Computed values

Q: What does DFT-r2SCAN give for SbSeI (Pnma, no. 62) (gap: HSE06, wavelength: 589, thickness: 500)?
A: The calculated Kane parameter E<sub>p</sub> for the transition across the lowest direct bandgap is 0.61 eV.

Task: estimate the DFT-r2SCAN result for ZnGa2O4 (Imma).
Answer: electron DOS mass 0.26 m_e, lightest principal electron mass 0.25 m_e, electron effective mass in the heaviest direction 0.27 m_e, energy separation to the next conduction band at the CBM 2.81 eV, hole DOS mass 7.23 m_e and hole effective mass in the lightest direction 0.84 m_e

Q: What does r²SCAN, from the Fermi surface give for FeIr<sub>4</sub>Zn<sub>3</sub> (Im-3m, no. 229)?
A: The mean free-carrier plasma frequency ω<sub>pl</sub> is 5.23 eV.

Task: estimate the PET-OMAD-S+D3(BJ) (machine-learned potential) result for a sheet of Mo3S4Se2 (Cm) (2 layers).
Answer: cleaving energy 0.93 J m-2

Task: estimate the DFT-PBEsol result for ordered AlP<sub>0.5</sub>As<sub>0.5</sub> (P-4m2, no. 115).
Answer: elastic-constant Debye temperature T<sub>D</sub> 443.9 K

Task: estimate the revTPSS result for Mg<sub>3</sub>Sb<sub>2</sub> (P-3m1, no. 164) (under 3 GPa pressure).
Answer: cell volume per atom 24.6 A^3/atom
Measurements on Mg3Sb2 (P-3m1) at ambient pressure find a volume of 26.18 Å³/atom (diffraction).

Q: What does DFT-r2SCAN give for ZrPO<sub>4</sub> (I4<sub>1</sub>/amd, no. 141)?
A: The D<sub>calc</sub> is 4.50 g cm⁻³, the energy above the convex hull of competing phases is 254 meV/atom and the atomisation energy per atom is 6.20 eV atom⁻¹.

Q: What does DFT-r2SCAN give for BaGd2O4 (Pnma)?
A: The magnetic moment per atom is 0.00 Bohr magnetons per atom.

Q: What does r²SCAN+U fit to orders give for Li<sub>2</sub>NiFe<sub>3</sub>F<sub>12</sub> (P2, no. 3) (transition: Curie)?
A: The Curie temperature T<sub>C</sub> in the mean-field approximation (energy-mapping method) is 147 K, the paramagnetic Curie temperature θ<sub>p</sub> by total-energy mapping of magnetic orders is -28 K, the magnon bandwidth from energy mapping is 50 meV and the D<sub>sw</sub> (energy-mapping method) is 34 meV Å².

Task: estimate the DFT-r2SCAN result for Y<sub>2</sub>Ir<sub>2</sub>Sn (P4/mbm, no. 127).
Answer: D<sub>calc</sub> 10.56 g cm⁻³, energy above the convex hull of competing phases 133 meV/atom, atomisation energy per atom 5.91 eV atom⁻¹ and total DOS at the Fermi energy 0.59 per eV per atom

Task: estimate the DFT-r2SCAN result for NaLuGeO4 (Pnma, #62) (remark: without LO-TO splitting).
Answer: top zone-centre optical mode 845 cm^-1

Task: estimate the DFT-r2SCAN result for Lu2Ag2CdS5 (C2/m).
Answer: bulk modulus B 72 GPa

Task: estimate the GW (G0W0 from PBE) result for ordered In<sub>0.5</sub>Al<sub>0.5</sub>P (P3m1, no. 156).
Answer: calculated band gap 2.13 eV
Experiment gives In0.5Al0.5P (zincblende random alloy, F-43m) a smallest direct gap of 2.6 eV (film, low-temperature optical absorption).

Q: What does DFT-r2SCAN give for Li<sub>2</sub>EuGeS<sub>4</sub> (I-42m, no. 121)?
A: The inverse absorption coefficient α⁻¹ at 30.4 nm from time-dependent density functional theory is 67.0 nm, the inverse absorption coefficient α⁻¹ at 58.4 nm from time-dependent density functional theory is 20.7 nm, the 30.4 nm reflectivity calculated with time-dependent DFT is 0.29 %, the 58.4 nm reflectivity calculated with time-dependent DFT is 4.6 % and the optical penetration depth at 30.4 nm divided by that at 58.4 nm is 3.2.

Q: What does DFT-r2SCAN give for TiCuAl (I4mm, no. 107)?
A: The stiffness matrix element C13 is 109.4 GPa, the stiffness matrix element C33 is 185.4 GPa, the stiffness matrix element C44 is 112.5 GPa, the Drude plasma energy ħω_p averaged over directions is 3.947 eV, the ω<sub>p</sub> (basal plane) is 3.618 eV and the unscreened plasma frequency along c is 4.535 eV.

Q: What does r²SCAN+rVV10 give for Zn<sub>3</sub>MoN<sub>4</sub> (I-42m, no. 121)?
A: The D<sub>calc</sub> is 6.05 g cm⁻³, the energy above the convex hull of competing phases is 13 meV/atom and the atomisation energy per atom is 4.16 eV atom⁻¹.

Task: estimate the r²SCAN+rVV10 result for SrEu2HgSe4 (Cmmm) (remark: the magnetic order is undecided).
Answer: max. atomic moment 6.77 Bohr magnetons, μ_0M_s 0.72 T, magnitude of the spin polarization at the Fermi level 82 % and magnetic energy difference ΔE = E<sub>other</sub> − E<sub>FM</sub> (lowest-energy other order) 0.0 meV per magnetic atom

Task: estimate the r²SCAN+rVV10 result for SiPCl (Pmn2<sub>1</sub>, no. 31).
Answer: maximum eigenvalue of the hole effective-mass tensor 2.84 m_e, splitting between the top two valence bands at the VBM 0.08 eV, smallest splitting between the lowest and next conduction bands near the conduction band minimum 1.27 eV, minimum VB1–VB2 splitting over states near the VBM 0.00 eV and limited conduction-band density-of-states mass 0.62 m_e

Q: What does DFT-r2SCAN give for Li3Sc5Pt4Si4 (P-43m)?
A: The D<sub>calc</sub> is 7.72 g cm⁻³, the energy above the convex hull of competing phases is 138 meV/atom, the atomisation energy per atom is 5.01 eV atom⁻¹ and the total DOS at the Fermi energy is 0.24 per eV per atom.

Task: estimate the DFT-r2SCAN result for YFeI (P-3m1) (remark: the magnetic order is undecided).
Answer: max. atomic moment 1.85 Bohr magnetons, μ_0M_s 0.16 T, magnitude of the spin polarization at the Fermi level 65 % and magnetic energy difference ΔE = E<sub>other</sub> − E<sub>FM</sub> (lowest-energy other order) 0.0 meV per magnetic atom

Task: estimate the DFT-r2SCAN result for V<sub>5</sub>GaB<sub>2</sub> (I4/mcm, no. 140).
Answer: magnetic moment per atom 0.00 Bohr magnetons per atom

Task: estimate the DFT-r2SCAN result for CuAu3S2 (P-1) (remark: the crystal is unstable).
Answer: energy release (−ΔE) on reactive uptake of O<sub>2</sub> 3.44 eV per molecule

Task: estimate the DFT-PBE result for Ta<sub>5</sub>Te<sub>4</sub>S<sub>4</sub> (F-43m, no. 216).
Answer: D<sub>calc</sub> 7.56 g cm⁻³, energy above the convex hull of competing phases 235 meV/atom, atomisation energy per atom 5.29 eV atom⁻¹ and total DOS at the Fermi energy 1.10 per eV per atom

Task: estimate the r²SCAN+rVV10 result for YCrS3 (Pnma).
Answer: calculated minimum direct band gap 1.06 eV

Task: estimate the DFT-PBEsol result for fcc La (remark: doubtful).
Answer: average linear CTE at room temperature 1.478 10⁻⁶/K
Experiment gives La (P63/mmc) a linear thermal expansion coefficient of 5.1 10⁻⁶/K (273 to 373 K).

Q: What does DFT-r2SCAN give for A15 Ta<sub>3</sub>Au (Pm-3n, no. 223)?
A: The cell volume per atom is 17.7 A^3/atom.
In experiments on it, the volume is 17.78 Å³/atom (diffraction).

Task: estimate the rSCAN result for CrTiNbN<sub>3</sub> (P-3m1, no. 164).
Answer: calculated band gap 0.00 eV

Q: What does PBEsol+U give for BeZn2S2Se (P3m1) (+3% biaxial strain in the (0001) plane, other dimensions held)?
A: The calculated minimum direct band gap is 1.884 eV.

Q: What does DFT-PBEsol give for RhIrO<sub>4</sub> (Cmmm, no. 65) (under 12 GPa pressure)?
A: The minimum optical phonon frequency ω<sub>min</sub> at the Γ point (imaginary modes negative) is 127.2 cm^-1.

Q: What does PET-OMAD-S (machine-learned potential) give for ordered Sn<sub>0.125</sub>Ge<sub>0.625</sub>Si<sub>0.25</sub> (R3m, no. 160) (biaxially strained by +1.5% in the (0001) plane)?
A: The elastic strain energy is 4.362 meV/atom and the direction-averaged in-plane stress σ<sub>ip</sub> (positive for tension) is 1.951 GPa.

Task: estimate the DFT-PBE result for InAu<sub>2</sub>Sb (P-6m2, no. 187).
Answer: E<sub>f</sub> -0.15 eV atom⁻¹

Task: estimate the HSEsol result for MgPo (Fm-3m, no. 225).
Answer: calculated band gap 0.49 eV